Calculated properties

| Compound | Space group | System | Functional | Remark | Result | measured |
|---|---|---|---|---|---|---|
| Sr3Cu2O6 | I4/mmm | - | r²SCAN | - | maximum spin moment within an atomic sphere 0.68 μB | - |
| MgBeH4 | Pnma | - | diffusion Monte Carlo on cohesion (with LDA's fixed nodes, against r2SCAN) | - | DMC correction to E_coh -0.07 eV per atom | - |
| Ga2P3O9F3 | P63/m | - | r²SCAN | without LO-TO splitting | highest optical phonon frequency at Γ 1259 1/cm | - |
| CO2 | P42/mnm | at 2 GPa | LDA | - | lowest Γ-point phonon frequency excluding acoustic modes (imaginary reported as negative) 146.5 1/cm | - |
| Zr3Co6P5 | Pmmn | - | r²SCAN | - | volume per atom 12.9 Å³ per atom | - |
| orthorhombic NaCdIn2 | Cmcm, No. 63 | - | r²SCAN | - | width of the hyperbolic region 0.00 eV; interband ε2 averaged over 800–2500 nm 41 | - |
| Na2CdSnS4 | I-4 | - | HSE06 | - | computed E_gap 3.05 eV | - |
| tetragonal MgZrNi2 | P4/mmm, No. 123 | - | PBEsol | - | D(E) averaged from about 0.2 eV below to about 0.2 eV above EF 0.659 states/eV per atom; average electron speed at the Fermi level 4.667 10⁵ m/s; Voigt–Reuss–Hill shear modulus 45.53 GPa; VRH Young's modulus 118.0 GPa; elastic stiffness c11 147.8 GPa; elastic stiffness c12 88.82 GPa | - |
| orthorhombic NbCu | Cmcm, No. 63 | - | r²SCAN | - | Nb 4d partial density of states at the Fermi level per eV per Nb atom 0.90; Cu 3d partial density of states at the Fermi level per eV per Cu atom 0.11 | - |
| orthorhombic KBaBiUO7 | Imma, No. 74 | temperature: 900, bands: hse06, carriers: electrons, doping: 19 | AMSET without the carriers' screening of phonons (r2SCAN's bands fitted to HSE06's, without spin-orbit coupling) | - | μn at 900 K from AMSET 0.0 cm²/Vs; second-best-axis μn at 900 K computed with AMSET 0.0 cm²/Vs; Fröhlich scattering fraction for electrons in the impurity-free crystal at 900 K 95 %; Fröhlich scattering rate for electrons in the pristine material at 900 K 1331.6 per ps; μe (n = 10¹⁹ cm⁻³, 900 K, AMSET) 0.0 cm²/Vs; electrical conductivity σ calculated with AMSET for 10¹⁹ cm⁻³ electron doping at 900 K 1 S/cm | - |
| monoclinic La6SnGe2Te3 | C2/m, No. 12 | - | r2SCAN+rVV10 | - | formation energy -1.46 eV per atom | - |
| tetragonal Rb2SnIBr5 | I4mm, No. 107 | - | r2SCAN+rVV10 | - | distance to the convex hull 10 meV/atom; cohesive energy 2.88 eV per atom; ρ_calc 4.33 g/cm³; formation energy E_f calculated with spin–orbit coupling (SOC) -1.320 eV per atom | - |
| tetragonal Ag3MnS4 | I-42m, No. 121 | - | r²SCAN | - | silver phonon band centre 71 1/cm; manganese phonon band centre 232 1/cm; sulfur phonon band centre 220 1/cm | - |
| orthorhombic La3GaN4 | Pmc2_1, No. 26 | - | r²SCAN | - | shear modulus of elasticity 41 GPa; Young's modulus of elasticity 107 GPa | - |
| orthorhombic YZr3N4 | Cmmm, No. 65 | start: r²SCAN | G₀W₀@r2SCAN | - | G0W0 electron lifetime at 2 eV 5.7 fs; G0W0 electron inelastic mean free path at 2 eV 4.0 nm; hot-hole lifetime at 2 eV (G0W0) 5.5 fs; G0W0 hole inelastic mean free path at 2 eV 4.5 nm; G0W0 electron inelastic mean free path at 5 eV 1.06 nm | - |
| monoclinic HfZr2Ni4As4 | Pm, No. 6 | - | HSE06 | - | computed E_gap with SO coupling 0.00 eV | - |
| TiMo5 | Cmmm | - | r²SCAN | - | volume per atom 15.6 Å³ per atom | - |
| rhombohedral MgInGaO4 | R3m, No. 160 | - | r²SCAN | - | ordinary index of refraction no (E ⊥ c) 1.936; n (E ∥ c) 1.880 | - |
| cubic Ta3As | Pm-3n, No. 223 | - | PBEsol | - | volume per atom 16.6 Å³ per atom | Ta3As (C2/c): volume 17.00 Å³/atom (diffraction) |
| orthorhombic Nb3V3Rh2 | Pmm2, No. 25 | - | r²SCAN | - | width of the hyperbolic region 0.00 eV; interband ε2 averaged over 800–2500 nm 71 | - |
| monoclinic Ge2TeSe | Pm, No. 6 | hydrogen interstitial | r2SCAN+rVV10 with HSE06 band edges | - | (0/-1) defect level above the top of the valence band 0.00 eV; (0/-1) defect level below the bottom of the conduction band 0.20 eV | - |
| Y2CoSi3 | P6/mmm | - | r²SCAN | metallic, and in good metals electrons carry most of the heat | Pugh ratio (K/G) 1.39; longitudinal wave velocity 6.71 km s⁻¹; shear-wave speed cs 4.06 km s⁻¹; average sound velocity 4.49 km s⁻¹; Debye temperature θD 507 K; minimum lattice thermal conductivity 1.2 W/(m K) | - |
| NiNb2O6 | Pbcn | - | r2SCAN+D4 | - | formation energy -2.60 eV per atom | - |
| In2HfTi2Mo4S14 | P21 | - | r²SCAN | - | volume per atom 25.2 Å³ per atom | - |